Simulation summary

Formula; Space group; Theory; Average static dielectric constant; Mean energy ⟨ħω⟩ of the polar phonon modes [meV]; Mean phonon energy [meV]; observed
Y2SiO5; P21/c; DFT (r2SCAN); 12.9; 66; 51; Y2SiO5 (C2/c): static permittivity 10.96 (middle principal value, infrared generalized ellipsometry)
Hf3ZrO8; P1; DFT (r2SCAN); 21.9; 77; 46; -
β-distrontium silicate; -; DFT (r2SCAN); 12.3; 51; 46; -
cubic trihafnium tetranitride; I-43d; DFT (r2SCAN); 39.0; 76; 45; Hf3N4 (amorphous): static permittivity 30 (film, grown by atomic layer deposition)